Simulation summary

Compound	Symmetry	Method	Remark	Result	measured
YB2C2	P4/mbm	DFT (r2SCAN)	-	resistivity times mean free path along worst axis 15.4 ×10⁻¹⁶ Ω m²	-
NbW3Mo2	Imma	DFT (r2SCAN)	-	unscreened plasma energy of free electrons 7.01 eV; least unscreened plasma energy over polarisations 6.91 eV; lowest plasmon 10.63 eV; plasmonic quality −ε1/ε2 at 633 nm 0.06; sunlight absorbed by an opaque piece 36 %; daylight through a 10 nm film 18 %	-
Cu1 Ga2 Pd2 Sc1	No. 164	DFT (PBEsol)	-	bulk modulus 128 GPa	-
Mg1 Sn2 Y1	No. 123	DFT (r2SCAN)	-	elastic constant (C11) 77.2 GPa; elastic constant (C12) 54.1 GPa; elastic constant (C13) 43.1 GPa; elastic constant (C33) 113 GPa; elastic constant (C44) 24.2 GPa; elastic constant (C66) 33.6 GPa	-
M-YTaO4	-	DFT (r2SCAN)	-	volume 12.3 Å³/atom	YTaO4 (P2/c): volume = 12.21 Å³/atom (diffraction)
Pt1 Rh1 Ru1 Ti1	No. 47	DFT (r2SCAN)	metallic, and in good metals electrons carry most of the heat	bulk over shear modulus 1.78; longitudinal sound speed 5.96 km/s; transverse sound speed 3.38 km/s; mean sound speed 3.76 km/s; Debye temperature 462 K; minimum lattice thermal conductivity 1.2 W/(m K)	-
Hf3Nb2Sb3	C2/m	DFT (r2SCAN)	-	net magnetic moment 0.00 μB/atom	-
Cu1 Fe3 O16 P4	No. 6	r2SCAN+U	-	volume 11.7 Å³/atom	-